Formula & Space group & Case & Theory & Cell volume per atom [Å3/atom] & measured \\
\hline
Al$_4$Fe$_2$Zn$_3$Te$_{12}$ & P1 & - & r²SCAN+rVV10 & 30.0 & - \\
InAu2AsS4 & P1 & - & PBEsol & 23.8 & - \\
AlZnRhIr & F$\bar{4}$3m & ε$_{biax}$ = -2.4% in the (110) plane & PBEsol & 12.8 & - \\
chalcopyrite CuInS2 & I-42d & - & PBEsol & 20.8 & volume 21.20 Å³/atom (diffraction) \\
ZrSrSe$_2$ & P6$_3$/mmc & - & r2SCAN & 24.6 & - \\
KAsTe$_3$ & Immm & - & PBEsol & 33.3 & - \\
Ag3PtI2Br6 & C2/m & - & r²SCAN+rVV10 & 27.7 & - \\
Ta$_4$CN$_3$ & Pm & - & LDA & 11.5 & - \\